According to HSE06+SOC, holes in Hg2CdTe3 (Cc) has a maximum PF/τ at 300 K of 4.6 ×10¹⁰ W/(m K² s), a maximum PF/τ at 600 K of 13 ×10¹⁰ W/(m K² s) and a maximum PF/τ at 900 K of 25 ×10¹⁰ W/(m K² s).
At the r²SCAN level, Sc3MgZn (Cmcm) shows a V_zz(Mg) of -0.40 ×10²¹ V/m², a magnesium electric field gradient (EFG) asymmetry parameter of 0.05, a magnitude of the Mg quadrupole coupling constant of 1.95 MHz, a highest Mg NQR frequency of 0.583 MHz, a V_zz(Zn) of 0.33 ×10²¹ V/m² and a zinc electric field gradient (EFG) asymmetry parameter of 0.20.
According to r²SCAN, Cd substituting for Sb in Cu3SbS4 (Pmn21) (1 in 4) has a lattice constant a of 7.529 Å, a lattice parameter b of 6.524 Å, a c-axis lattice parameter of 6.278 Å, an average distance from the dopant site to its 4 nearest neighbors of 2.507 Å and a relative change in volume per atom of -0.407 %.
According to r²SCAN, a (100)-oriented surface of PbGe(PO4)2 (C2/c) (top layer half a layer of Pb, then O) has an energy of the lowest unoccupied surface state below the CBM of 0.29 eV and an azimuthally averaged tensile surface stress of -0.3 N/m.
At the r2SCAN+U level, Y2NiTiO6 (R3) shows a spontaneous electric polarisation (P_s) of 63.2 μC cm⁻², a ferroelectric switching barrier (upper bound) of 20.9 meV per atom, a polar double-well depth (upper bound) of 20.9 meV per atom, an upper bound on the ideal switching field of 8.0 MV/cm and a nonpolar reference energy per atom above the polar state of 20.9 meV per atom.
At the r2SCAN+rVV10 shifted to the HSE06 gap level, PdSe4S2Br2 (P-1) shows a refractive index n (λ → ∞) of 2.66, an electronic dielectric constant of 7.07, a refractive index at 589 nm of 3.08, an optical anisotropy Δn in the long-wavelength limit of 0.649, a birefringence at 589 nm of 1.007 and an E_onset (direct absorption, α = 1/μm) of 1.99 eV.
According to r2SCAN shifted to the HSE06 gap, Ba3PaPu2O9 (C2/m) has a refractive index n at 45° from [100] (λ = 589 nm) of 2.78, a n(589 nm) at 45° from c of 2.27 and an index of refraction for b-polarized light (589 nm) of 2.30.
According to r2SCAN+rVV10, Fm-3m NaH (100)/P-3m1 BaMg2Bi2 (0001), coincidence cell 2 has a work of separation W_sep of 0.501 J/m^2, a minimum atom–atom distance between film and substrate of 1.98 Å and an interfacial dipole of -1.41 eV.
According to PBEsol, a (100)-oriented surface of Cd5SSe4 (I-4m2) (film thickness 6.4 Å) has a CBM depth below vacuum of 4.16 eV.
According to r2SCAN+U, Mn3Fe2Cr(PO4)6 (P1) has a site-projected magnetic moment of Cr of 2.35 μ_B.
At the r2SCAN+U level, nickel orthosilicate (Fd-3m) (temperature: 300) shows a four-phonon scattering fraction for heat-carrying modes at 300 K from the Boltzmann transport equation with r2SCAN+U of 3.0 % and a r2SCAN+U BTE phonon MFP at 50% thermal conductivity accumulation at 300 K of 122.4 nm.
According to r²SCAN, In2VO4(AsO4) (Pmmn) has a modulus of elasticity in shear of 45 GPa and a Young's modulus of 115 GPa.
At the r2SCAN+SOC level, conduction electrons in MgRuSn4 (I4/mcm) (remark: The undoped crystal's own electrons and holes change the coefficient by 10 μV/K or more up to 10²¹ per cm³ at 300 K, up to 10²¹ at 600 K and up to 10²¹ at 900 K, and the second set's often at heavier doping and lower temperature too. Those values hang on the overlap, and on giving electrons and holes the same relaxation time. HSE06 gives these bands no gap) shows a maximum PF/τ at 300 K of 9.7 ×10¹⁰ W/(m K² s), a maximum PF/τ at 600 K of 9.4 ×10¹⁰ W/(m K² s) and a maximum PF/τ at 900 K of 6.1 ×10¹⁰ W/(m K² s).
According to r2SCANh, MgWMo2N6 (R3m) has a calculated E_g (direct) of 1.99 eV, a density of 8.51 g/cm³ and a decomposition energy (negative if stable) of 31 meV per atom.
At the r2SCAN+rVV10 with HSE06 band edges level, Pnma Pd3B (010)/Pnma Sr2Sn (100) (remark: this method failed a lab check: a barrier's change between two metals on one substrate) shows an n-SBH of 0.351 eV and a p-SBH of 0.176 eV.
At the r2SCAN with HSE06 band edges level, F vacancy in BaPbF6 (R-3) (in the growth that favours it most) shows a charge-state +1 formation energy (E_F at the VB maximum) of -2.09 eV, a charge-state 0 formation energy (E_F at the VB maximum) of 1.66 eV and a charge-state -1 formation energy (E_F at the VB maximum) of 5.63 eV.
According to r²SCAN, La2Ni4AlSi (P-3m1) has a V_zz(La) of -14.9 ×10²¹ V/m², a lanthanum electric field gradient (EFG) asymmetry parameter of 0.00, a magnitude of the La quadrupole coupling constant of 74.2 MHz, a highest La NQR frequency of 15.9 MHz, a V_zz(Al) of 3.34 ×10²¹ V/m² and an aluminum electric field gradient (EFG) asymmetry parameter of 0.00.
At the r2SCAN+rVV10 level, Tl2HgBr2Cl2 (C2/m) shows a distance to the convex hull of 39 meV per atom, a cohesive energy of the solid of 2.48 eV atom⁻¹, a density of 6.46 g/cm³ and a spin-orbit-corrected formation energy per atom of -0.846 eV atom⁻¹.
At the r²SCAN level, Nb2CoAl3 (P6_3/mmc) shows a V_zz(Nb) of -0.63 ×10²¹ V/m², a niobium electric field gradient (EFG) asymmetry parameter of 0.00, a magnitude of the Nb quadrupole coupling constant of 4.85 MHz, a highest Nb NQR frequency of 0.808 MHz, a V_zz(Co) of -3.12 ×10²¹ V/m² and a cobalt electric field gradient (EFG) asymmetry parameter of 0.00.
According to r²SCAN, BaRhAuP (P4/nmm) has a Rh–P nearest-neighbor distance of 2.36 Å, a shortest Au–Au distance of 2.79 Å and a Ba–P nearest-neighbor distance of 3.29 Å.
At the LDA level, V2RhC (R3m) shows an average volume per atom of 10.9 Å³/atom.
According to r2SCAN+rVV10, In8GeTe14 (P222_1) has a heat of formation of -0.35 eV atom⁻¹.
According to r²SCAN, Sc3Pt3Zn (Cmcm) has a DOS at E_F of 0.64 per eV per atom.
According to PBEsol+DMFT, a vanadium atom occupying a titanium lattice site in TiNbSi2As2 (P4mm) (sublattice concentration 1/4) has a largest long-lived d-shell local moment in the paramagnetic state of 0.124 μ_B and a largest instantaneous d-shell moment m_inst of 1.829 μ_B.
According to HSE06+D3(BJ), nitrogen (R-3c) (+2.4% [1-100]/[11-20] shear strain) has a calculated minimum direct energy gap of 9.454 eV. As measured, N2 (Pa-3) has an optical gap of 8.5 eV (film, 6 K, VUV absorption).
At the r2SCAN+rVV10 level, Tl2TeS3 (Pnma) shows a modulus of elasticity in shear of 9 GPa and a Young's modulus of 25 GPa.
According to PBE0, the aluminum-aluminum pair (Al_Zr–Al_Zr) in monoclinic zirconium dioxide has a transition level (2-/0) above E_v of 2.20 eV.
At the r²SCAN level, Mg8Rh2Ir (C2/m) shows a DOS at E_F with SOC of 0.31 per eV per atom and a cohesive energy per atom with spin-orbit coupling (SOC) of 3.11 eV atom⁻¹.
According to r²SCAN, CaAg2Au2 (I4/mmm) has a R(450 nm) of 54 %, a R(550 nm) of 65 %, a R(633 nm) of 61 % and a R(650 nm) of 60 %.
At the optB86b-vdW level, Al5P2As3 (I-4m2) shows an average volume per atom of 22.2 Å³/atom.
According to r²SCAN, Ni2PtSi4 (R-3m) has a R(450 nm) of 43 %, a R(550 nm) of 44 %, a R(633 nm) of 50 % and a R(650 nm) of 51 %.
According to r²SCAN, Ca2MgMoO6 (P2_1/c) (at a temperature of 300 K) has a cubic anharmonic force as a percentage of the harmonic force at classical thermal displacements of 15, a four-phonon scattering as a percentage of all scattering of heat-carrying phonons of 9 and a percent of lattice heat conduction due to interband phonon tunneling of 12.